First-principles data

crystal  symmetry  system  experiment  theory  remark  result
Al5N3O3  No. 25  -  -  SevenNet-l3i5 (machine-learned potential)  without LO-TO splitting  top zone-centre optical mode 980 1/cm
Sm2Ru3Ge5  Ibam  -  -  r²SCAN  -  plasma energy ħω_p 1.44 eV; rms electron group velocity at EF 3.39 ×10⁵ m/s; ρ0λ product 88.1 ×10⁻¹⁶ Ω m²; ħω_p,min 0.86 eV; largest intraband plasma frequency 1.89 eV; best-axis ρλ 56.6 ×10⁻¹⁶ Ω m²
Y2O2Te  No. 139  -  -  DD-RSH-CAM with spin-orbit coupling  -  theoretical excess of the smallest direct bandgap over the fundamental bandgap at the DD-RSH-CAM level 1.14 eV
LuCu2Si2  I4/mmm  -  -  r²SCAN  -  average Bader volume of Lu 14.3 Å3; average Bader volume of Cu 13.6 Å3; average Bader volume of Si 16.9 Å3
Ba2RhSn2  No. 12  -  -  r²SCAN  -  5p orbital population per Ba atom (occupied states) 6.0; centre of gravity of the occupied Ba 5p states with respect to the Fermi energy -13.89 eV; 4d orbital population per Rh atom (occupied states) 8.6; centre of gravity of the occupied Rh 4d states with respect to the Fermi energy -1.97 eV; 5s orbital population per Sn atom (occupied states) 1.6; centre of gravity of the occupied Sn 5s states with respect to the Fermi energy -7.10 eV
La4Ti3O8S4  No. 5  -  -  r²SCAN  -  energy above the hull (EAH) 0.0 meV atom⁻¹; E_coh 6.56 eV atom⁻¹; ρ 5.17 g/cc
V2CoIrGe2  No. 6  -  -  r²SCAN  -  C44 80.1 GPa; C55 79.3 GPa; C66 84.3 GPa; C15 -11.7 GPa; C25 15.7 GPa; C35 2.7 GPa
Sr4Bi2S  No. 64  -  -  HSE06 + spin-orbit coupling  -  intrinsic carrier concentration ni at T = 300 K 1.1e+13 cm^-3; intrinsic carrier concentration ni at T = 600 K 1.8e+16 cm^-3; intrinsic carrier concentration ni at T = 900 K 3.4e+17 cm^-3
Ca2CuTaO6  No. 14  (111)-oriented surface  -  r²SCAN  may be polar  surface energy per unit area 1.35 J m-2
Ir3In2Al  No. 123  (001) plane strained biaxially by +1.2%  -  LDA  -  theoretical bandgap energy 0.00 eV
Bi2S6O21  No. 2  -  -  r²SCAN  -  bulk modulus K 32 GPa
Y2Co2GeSiC  No. 8  -  -  r²SCAN  -  bulk modulus K 122 GPa
Y3IrAu2In3  No. 189  -  -  r²SCAN  -  DOS at EF with SOC 0.62 per eV per atom
body-centered cubic K  -  -  volume 71.77 Å³/atom (66 K, diffraction)  GGA-PBEsol  doubtful  mean atomic volume 68.2 A^3/atom
monoclinic HfO2  -  hafnium-vacancy-assisted migration of hafnium-site tungsten, 2- charge state  -  HSE06  The r2SCAN search in the smaller supercell gave a path whose top lies 0.2 eV above this path's highest saddle in that same cell; this method missed its lab check  Em along [0 0 1] 3.37 eV
Pd2PSb2Cl  No. 4  -  -  GGA-PBEsol  -  E_f -0.38 eV atom⁻¹
I4/mcm V5Si3(100) on Pa-3 MgSe2(100)  -  -  -  r²SCAN+rVV10 with HSE06 band edges  this method failed a lab check: a barrier's change between two metals on one substrate  n-type barrier height 0.94 eV; p-type barrier height 1.73 eV
Ti6Sb2S  No. 189  -  -  r²SCAN  -  G 58.6 GPa; elastic modulus 153 GPa; Poisson ratio (ν) 0.31; ρ 6.07 g/cc; bulk modulus of elasticity 131 GPa
SbO2F  P21/c  -  -  HSE06  -  theoretical bandgap energy 3.35 eV
Nb3Mo2  No. 69  -  -  SG4  -  electronic density of states near the Fermi level (within about 0.4 eV) 0.838 states/eV per atom
Hf3BN2  No. 71  (011)-oriented surface, outermost layer a half layer of Hf, subsurface N, Hf and B  -  r²SCAN  -  scalar surface stress ½ Tr f (positive if tensile) -0.7 N/m
ZrSnSeS3  Pmn21  119Sn Mössbauer spectrum  -  r²SCAN+rVV10  -  δ(Sn) relative to CaSnO3 or SnO2 1.22 mm/s; electric quadrupole splitting at the tin nucleus -0.50 mm/s; EFG tensor eigenvalue Vzz for Sn 6.03 ×10²¹ V/m²; (Vxx − Vyy)/Vzz at the Sn site 0.12
Ia-3 Dy2O3(110) on F-43m GaN(110)  -  -  -  r²SCAN+rVV10 with HSE06 band edges  4f levels left out  band offset VBM(film) − VBM(substrate) -1.73 eV; band offset CBM(film) − CBM(substrate) 0.76 eV
CuSb  Fm-3m  -  -  SCAN+rVV10  -  electronic density of states near the Fermi level (within about 0.2 eV) 0.434 states/eV per atom; ⟨vF⟩ 12.77 10⁵ m/s
AgCuHgSiS4  No. 82  -  -  r²SCAN+rVV10  -  G 21 GPa; elastic modulus 58 GPa
Na3Tl(PO4)2  No. 12  -  -  r²SCAN  -  effective hole mass parallel to b 1.4 m_e; hole effective mass at 10° from [10−1] 3.3 m_e; hole effective mass at 22° from [101] 3.9 m_e
VTe  No. 129  -  -  r²SCAN+rVV10  -  highest spin moment in any atom-centred sphere 1.75 μ_B
Cu2ZnSiSe3S  No. 8  -  -  r²SCAN  -  electron Fröhlich parameter αe 0.248; binding energy of the electron polaron 7.9 meV; conduction-band polaron mass 0.16 m_e; valence-band Fröhlich constant 0.522; hole polaron binding energy 17 meV; polaronic hole mass 0.67 m_e
defect chalcopyrite CdAl2S4  I-4  -  band gap 4.2 eV (tetragonal, approximate)  HSE06  -  theoretical direct band gap 4.00 eV; theoretical electronic band gap Eg with SOC included 3.94 eV
TiNb2Mo6  No. 2  -  -  r²SCAN  -  titanium 3d density of states at the Fermi energy per eV per titanium atom 0.98; niobium 4d density of states at the Fermi energy per eV per niobium atom 0.46; molybdenum 4d density of states at the Fermi energy per eV per molybdenum atom 0.43
CrVO4-type InVO4  -  H_{i} defect  -  r²SCAN with HSE06 band edges  -  ε(+/0) − Ev 3.32 eV; Ec − ε(+/0) 1.39 eV
MgHgS2  No. 115  -  -  PET-OMat-S (machine-learned potential)  -  lowest zone-center optical phonon frequency (negative if imaginary) 54.36 1/cm